Within r2SCAN, RbNaTiO₃ in C2/c, No. 15 is found to have an average volume per atom of 14.9 Å3/atom.
TaIr₃ in P6₃/mmc, No. 194 was studied in LDA, where its average volume per atom equals 14.5 Å3/atom. Experimentally, TaIr3 (Pm-3m) has a volume of 14.70 Å³/atom (diffraction).
Ba2LaNbO6 in I4/m (-0.8% uniaxial strain along [100]) was studied in PET-OMAD-S (machine-learned potential), where its average volume per atom equals 16.1 Å3/atom. Experimentally, unstrained Ba2LaNbO6 (C2/m) has a volume of 16.10 Å³/atom (diffraction).
Within r2SCAN, GdScO₃ in Imma, No. 74 is found to have an average volume per atom of 12.7 Å3/atom. Experiment gives GdScO3 (Pnma) a volume of 12.47 Å³/atom (diffraction).
Within PBEsol, SrCu₂O₂ in I4₁/amd, No. 141 ((001)-plane biaxial strain: -1%) is found to have an average volume per atom of 14.2 Å3/atom.
YMnFeP2 in I-4m2 was studied in r2SCAN, where its average volume per atom equals 14.9 Å3/atom.
Within PBEsol, Ag₅Cu in Cm, No. 8 is found to have an average volume per atom of 15.9 Å3/atom.
Within HSE06, AlB2-type HfB₂ (uniaxial [112̄0] strain of +3%) is found to have an average volume per atom of 10.1 Å3/atom. When unstrained HfB2 (P6/mmm) is measured, the volume is 9.90 Å³/atom (diffraction).
BaSrPd₂P₂ in P3̄m1, No. 164 was studied in r2SCAN, where its average volume per atom equals 23.2 Å3/atom.
Within HSE06, Ba₂Zn₂In in C2/c, No. 15 is found to have an average volume per atom of 31.9 Å3/atom.
Within r2SCAN+rVV10, Sr6SbS4 in Cmcm is found to have an average volume per atom of 30.4 Å3/atom.
A substitutionally disordered alloy of CuGa₀.₆₂₅In₀.₃₇₅Se₂ in I4̄2d, No. 122 was studied in r2SCAN, where its average volume per atom equals 22.8 Å3/atom.
Within PBEsol, Si₅CGe₄ in R3m, No. 160 (uniaxial [0001] strain of -2%) is found to have an average volume per atom of 18.8 Å3/atom.
V₃Ir₅ in Amm2, No. 38 was studied in r2SCAN, where its average volume per atom equals 13.8 Å3/atom.
KCo2F6 in C2/m was studied in r2SCAN+U, where its average volume per atom equals 15.2 Å3/atom.
YInGe in Cmcm, No. 63 was studied in r2SCAN, where its average volume per atom equals 23.0 Å3/atom.
Within r2SCAN, Li4SrN2 in I41/amd is found to have an average volume per atom of 13.8 Å3/atom.
Within r2SCAN+rVV10, Cs₂AcScTe₄ in P2/m, No. 10 is found to have an average volume per atom of 40.7 Å3/atom.
Within r2SCAN, PtIn6Ge2 in P-62m is found to have an average volume per atom of 22.6 Å3/atom.
Pd₅SnPb in P4/mmm, No. 123 (uniaxial [001] strain of +0.5%) was studied in r2SCAN, where its average volume per atom equals 17.9 Å3/atom.
Co₃SnSi in Pmmm, No. 47 was studied in r2SCAN, where its average volume per atom equals 12.9 Å3/atom.
Fe₄Pt₃Au in P4/mmm, No. 123 was studied in r2SCAN, where its average volume per atom equals 14.2 Å3/atom.
CsTa₈Te₁₂ in P1̄, No. 2 was studied in r2SCAN+rVV10, where its average volume per atom equals 32.5 Å3/atom.
Within r2SCAN+rVV10, YCoGaTe5 in C2/m is found to have an average volume per atom of 27.6 Å3/atom.